Simulation summary

HfSiO4 (space group Cmmm), (010) surface, 13.0 Å film; HSE06@PBE; theoretical smallest direct gap 3.418 eV
w-boron nitride; GFN1-xTB (tight binding); theoretical smallest direct gap 9.659 eV; vs experiment: BN (hexagonal (layered), P63/mmc): smallest direct gap = 6.42 eV (film, 300 K, photocurrent excitation spectroscopy)
MgHg$_{3}$S$_{3}$Se (space group Pm); GLLB-SC; hole mass (harmonic mean over directions) 0.219 m_e
MnF4 (space group P-1); r²SCAN+U; density 3.72 g/cm³
MgZn3Se4 (space group I-42m); PBEsol; static dielectric constant 9.4
TaVO5 (space group Pmn21), (100) surface, 5.6 Å film; r²SCAN; theoretical band gap 1.91 eV
HfIrGe (space group Pnma); r²SCAN; density 14.56 g/cm³; energy above competing phases 25 meV/atom; cohesive energy 6.66 eV/atom; states at Fermi level 0.42 per eV per atom
Ta$_{3}$CoTe (space group Pmmn); r²SCAN+rVV10; theoretical band gap 0.00 eV
Li$_{4}$CoSnO$_{6}$ (space group C2), double counting: following, kelvin: 600; PBEsol+DMFT at 600 K, paramagnetic; gap of the paramagnet by DMFT 0.8 eV; paramagnet's largest lasting local moment along one axis by DMFT 1.0 μB; largest instantaneous local moment along one axis by DMFT 1.56 μB
Ru2IrNi (space group P3m1); r²SCAN; formation energy 0.04 eV/atom
YMgCo2 (space group Pmma); r²SCAN; density 5.23 g/cm³; cohesive energy 3.92 eV/atom; states at Fermi level 0.55 per eV per atom
IrBe$_{2}$Si (space group Pmmn); r²SCAN; formation energy -0.36 eV/atom
MgZn3O4 (space group P-43m); MS2 (remark: doubtful: it includes the strain energy of another functional's geometry); formation energy -1.68 eV/atom
CsCl-type PtAl, (110) surface, film thickness 17.3 Å; PBEsol; density of states within about 0.2 eV of the Fermi level 0.363 states/eV per atom
ZnTe (space group F-43m), at 4.5 GPa; PET-OMAD-S (machine-learned potential); longitudinal speed of sound in a polycrystal 4.038 km/s; transverse speed of sound in a polycrystal 1.925 km/s; elastic Debye temperature 217.7 K; vs experiment: ZnTe (F-43m) at ambient pressure: longitudinal speed of sound = 3.8 km/s (298 K); ZnTe (zincblende, F-43m) at ambient pressure: Debye temperature = 223 K (from elastic constants, low-temperature limit)
In$_{2}$AlAs$_{3}$ (space group P$\bar{3}$m1); LDA; lowest optical phonon at the zone centre (negative if imaginary) 59.25 cm⁻¹
CuGaSiO4 (space group I212121, No. 24), 3 GPa; B3LYP; theoretical band gap 2.53 eV
ordered PdSe$_{1.5}$S$_{0.5}$ (space group P$\bar{1}$); HSE06; theoretical least direct gap 1.35 eV
NiRu (space group P4/mmm), constrained to the NiCu lattice; revPBE; theoretical band gap 0.00 eV
LiRh(AsO4)F (space group P-1); r²SCAN; theoretical band gap 1.20 eV
Pt2CuIn (space group P4/mmm), +2% uniaxial strain along [100]; PET-OMat-S (machine-learned potential); volume 15.9 Å³/atom
K3NaCaAs2 (space group P-4m2); HSE06; theoretical band gap 1.41 eV
Sr$_{2}$BiO$_{3}$I (space group P2$_{1}$/m); r²SCAN+rVV10; theoretical band gap 3.53 eV
GaB$_{2}$N$_{2}$P (space group P3m1); MACE-MPA-0 (machine-learned potential); bulk modulus 183 GPa